First-principles data

With r2SCAN, we obtain for monoclinic Dy2O3 (C2/m) a V/N of 14 Å3/atom. In the lab, Dy2O3 (Ia-3) shows a volume of 15.01 Å³/atom (diffraction).
With r2SCAN, we obtain for orthorhombic Ba2O5Re (Pnma) a V/N of 15 Å3/atom. When Ba2O5Re (Pnma) is measured, the volume is 15.08 Å³/atom (diffraction).
With r2SCAN, we obtain for Pt2NiAl (Fm-3m) a V/N of 14 Å3/atom.
Calculations on C40 CrSi2 (P6222) with SCAN yield a V/N of 12 Å3/atom. As measured, it has a volume of 12.02 Å³/atom (diffraction).
With r²SCAN+rVV10, we obtain for triclinic C17H11N3 (P-1) a V/N of 10 Å3/atom.
With r2SCAN, we obtain for trigonal K3Np2O9Tl (P-3m1) a V/N of 15 Å3/atom.
Calculations on orthorhombic AsCu3S4 (Amm2) with r2SCAN yield a V/N of 18 Å3/atom. In the lab, AsCu3S4 (Pmn21) shows a volume of 18.27 Å³/atom (diffraction).
Calculations on tetragonal Al5CoY (P4/mmm) (+1% uniaxial strain along [100]) with r²SCAN+rVV10 yield a V/N of 17 Å3/atom.
Calculations on rhombohedral C7Mo2Si2Ti3 (R3m) with r²SCAN+rVV10 yield a V/N of 12 Å3/atom.
Calculations on orthorhombic In2La (Imma) with PBEsol yield a V/N of 27 Å3/atom.
Calculations on monoclinic H2O7P2Yb (C2/c) with r2SCAN yield a V/N of 12 Å3/atom.
With r²SCAN+U+rVV10, we obtain for orthorhombic HLiO10P3V (Pca21) a V/N of 13 Å3/atom.